First-principles data

CaPd2As2 (space group I4/mmm)
functional: DFT (r2SCAN)
molar heat capacity at constant volume at 50 K: 52.0 J/(mol K)
molar heat capacity at constant volume at 100 K: 92.5 J/(mol K)
molar heat capacity at constant volume at 200 K: 115.0 J/(mol K)
molar heat capacity at constant volume at 298 K: 120.0 J/(mol K)
molar heat capacity at constant volume at 600 K: 123.5 J/(mol K)
molar heat capacity at constant volume at 1000 K: 124.5 J/(mol K)
expt.: heat capacity 123 J/(mol K) (300 K, relaxation calorimetry)